r2SCAN predicts that tetragonal MnPt6Al in P4/mmm, no. 123 has an energy above hull of 14 meV/atom, a cohesive energy of 5.72 eV/atom, a states at Fermi level of 0.78 per eV per atom, an unenhanced Sommerfeld coefficient of 14.72 mJ/(mol K²), a density of 17.52 g/cm³ and a formation energy with spin-orbit coupling of -0.586 eV/atom. r2SCAN+rVV10 predicts that monoclinic RbAgHfTeSeS in P21/m, no. 11 has an energy above hull of 0.0 meV/atom, a cohesive energy of 4.39 eV/atom, a states at Fermi level of 0.06 per eV per atom, an unenhanced Sommerfeld coefficient of 0.78 mJ/(mol K²), a density of 6.31 g/cm³ and a formation energy with spin-orbit coupling of -1.228 eV/atom. r2SCAN gives ZrIrGe in Pnma an energy above hull of 0.0 meV/atom, a cohesive energy of 6.53 eV/atom, a states at Fermi level of 0.58 per eV per atom, an unenhanced Sommerfeld coefficient of 4.11 mJ/(mol K²), a density of 11.75 g/cm³ and a formation energy with spin-orbit coupling of -0.962 eV/atom. Experimentally, it has a Sommerfeld coefficient of 8.25 mJ/(mol K²) (from the heat capacity, on a polycrystal). r2SCAN predicts that orthorhombic Hf3Rh4Si4 in Immm, no. 71 has an energy above hull of 26 meV/atom, a cohesive energy of 6.46 eV/atom, a states at Fermi level of 0.45 per eV per atom, an unenhanced Sommerfeld coefficient of 11.8 mJ/(mol K²), a density of 10.41 g/cm³ and a formation energy with spin-orbit coupling of -1.043 eV/atom. r2SCAN gives monoclinic Ca3Pt4Zn7 in C2/m, no. 12 an energy above hull of 27 meV/atom, a cohesive energy of 3.48 eV/atom, a states at Fermi level of 0.39 per eV per atom, an unenhanced Sommerfeld coefficient of 12.9 mJ/(mol K²), a density of 8.88 g/cm³ and a formation energy with spin-orbit coupling of -0.654 eV/atom. r2SCAN gives rhombohedral TaRu3 in R-3m, no. 166 an energy above hull of 67 meV/atom, a cohesive energy of 6.91 eV/atom, a states at Fermi level of 1.09 per eV per atom, an unenhanced Sommerfeld coefficient of 10.24 mJ/(mol K²), a density of 13.85 g/cm³ and a formation energy with spin-orbit coupling of -0.205 eV/atom. r2SCAN predicts that CrNi5Pt6 in Immm has an energy above hull of 10 meV/atom, a cohesive energy of 5.25 eV/atom, a states at Fermi level of 1.02 per eV per atom, an unenhanced Sommerfeld coefficient of 28.9 mJ/(mol K²), a density of 15.77 g/cm³ and a formation energy with spin-orbit coupling of -0.177 eV/atom. r2SCAN gives tetragonal ScMg4Hf in P4/mmm, no. 123 an energy above hull of 50 meV/atom, a cohesive energy of 2.85 eV/atom, a states at Fermi level of 0.55 per eV per atom, an unenhanced Sommerfeld coefficient of 7.80 mJ/(mol K²), a density of 3.98 g/cm³ and a formation energy with spin-orbit coupling of 0.027 eV/atom. r2SCAN gives CuZn2Ga6 in R3 an energy above hull of 143 meV/atom, a cohesive energy of 2.55 eV/atom, a states at Fermi level of 0.30 per eV per atom, an unenhanced Sommerfeld coefficient of 6.39 mJ/(mol K²) and a density of 6.60 g/cm³. r2SCAN predicts that CoCuGe in P4/nmm has an energy above hull of 109 meV/atom, a cohesive energy of 4.13 eV/atom, a states at Fermi level of 0.31 per eV per atom, an unenhanced Sommerfeld coefficient of 2.19 mJ/(mol K²) and a density of 8.41 g/cm³. r2SCAN predicts that Sc2Co3Si in R-3m has an energy above hull of 37 meV/atom, a cohesive energy of 4.98 eV/atom, a states at Fermi level of 0.53 per eV per atom, an unenhanced Sommerfeld coefficient of 7.56 mJ/(mol K²) and a density of 5.95 g/cm³. r2SCAN+rVV10 predicts that monoclinic Ba8IrF2 in C2/m, no. 12 has an energy above hull of 54 meV/atom, a cohesive energy of 3.67 eV/atom, a states at Fermi level of 0.72 per eV per atom, an unenhanced Sommerfeld coefficient of 18.8 mJ/(mol K²), a density of 4.15 g/cm³ and a formation energy with spin-orbit coupling of -1.187 eV/atom. r2SCAN predicts that Sc3Cu4Ge4 in Immm has an energy above hull of 0.0 meV/atom, a cohesive energy of 4.54 eV/atom, a states at Fermi level of 0.20 per eV per atom, an unenhanced Sommerfeld coefficient of 5.1 mJ/(mol K²) and a density of 6.52 g/cm³. r2SCAN predicts that CrPt12In3 in P4/mmm has an energy above hull of 1 meV/atom, a cohesive energy of 5.33 eV/atom, a states at Fermi level of 0.80 per eV per atom, an unenhanced Sommerfeld coefficient of 30.2 mJ/(mol K²), a density of 17.94 g/cm³ and a formation energy with spin-orbit coupling of -0.378 eV/atom. r2SCAN predicts that cubic Ni2CuSi in Fm-3m, no. 225 has an energy above hull of 65 meV/atom, a cohesive energy of 4.80 eV/atom, a states at Fermi level of 0.49 per eV per atom, an unenhanced Sommerfeld coefficient of 4.60 mJ/(mol K²) and a density of 8.09 g/cm³. r2SCAN+rVV10 gives hexagonal Ba2Au2SbAs in P-6m2, no. 187 an energy above hull of 14 meV/atom, a cohesive energy of 4.05 eV/atom, a states at Fermi level of 0.06 per eV per atom, an unenhanced Sommerfeld coefficient of 0.78 mJ/(mol K²), a density of 8.30 g/cm³ and a formation energy with spin-orbit coupling of -1.058 eV/atom. r2SCAN gives Sc4AsSeS2 in P2/m an energy above hull of 22 meV/atom, a cohesive energy of 5.35 eV/atom, a states at Fermi level of 0.46 per eV per atom, an unenhanced Sommerfeld coefficient of 8.72 mJ/(mol K²) and a density of 4.34 g/cm³. r2SCAN predicts that Mg5GaSn4 in P4/mmm has an energy above hull of 115 meV/atom, a cohesive energy of 2.53 eV/atom, a states at Fermi level of 0.39 per eV per atom, an unenhanced Sommerfeld coefficient of 9.3 mJ/(mol K²), a density of 4.92 g/cm³ and a formation energy with spin-orbit coupling of -0.083 eV/atom. r2SCAN predicts that YScMg in I4mm has an energy above hull of 47 meV/atom, a cohesive energy of 3.31 eV/atom, a states at Fermi level of 0.72 per eV per atom, an unenhanced Sommerfeld coefficient of 5.13 mJ/(mol K²) and a density of 3.25 g/cm³. r2SCAN predicts that trigonal LaScPt2Ge2 in P-3m1, no. 164 has an energy above hull of 0.0 meV/atom, a cohesive energy of 5.71 eV/atom, a states at Fermi level of 0.32 per eV per atom, an unenhanced Sommerfeld coefficient of 4.56 mJ/(mol K²), a density of 10 g/cm³ and a formation energy with spin-orbit coupling of -1.185 eV/atom. r2SCAN gives monoclinic Sr2CuIn3 in Cm, no. 8 an energy above hull of 50 meV/atom, a cohesive energy of 2.90 eV/atom, a states at Fermi level of 0.60 per eV per atom, an unenhanced Sommerfeld coefficient of 8.46 mJ/(mol K²) and a density of 5.88 g/cm³. r2SCAN+rVV10 predicts that trigonal Mn3Te2Se4 in P3m1, no. 156 has an energy above hull of 58 meV/atom, a cohesive energy of 3.49 eV/atom, a states at Fermi level of 0.36 per eV per atom, an unenhanced Sommerfeld coefficient of 7.56 mJ/(mol K²), a density of 6.01 g/cm³ and a formation energy with spin-orbit coupling of -0.585 eV/atom. r2SCAN gives tetragonal Ni3Zn in I4/mmm, no. 139 an energy above hull of 20 meV/atom, a cohesive energy of 3.96 eV/atom, a states at Fermi level of 0.78 per eV per atom, an unenhanced Sommerfeld coefficient of 7.32 mJ/(mol K²) and a density of 9.09 g/cm³. r2SCAN+U predicts that monoclinic CeYbSi2O7 in C2, no. 5 has an energy above hull of 2 meV/atom, a states at Fermi level of 0.90 per eV per atom, an unenhanced Sommerfeld coefficient of 23.2 mJ/(mol K²) and a density of 5.41 g/cm³.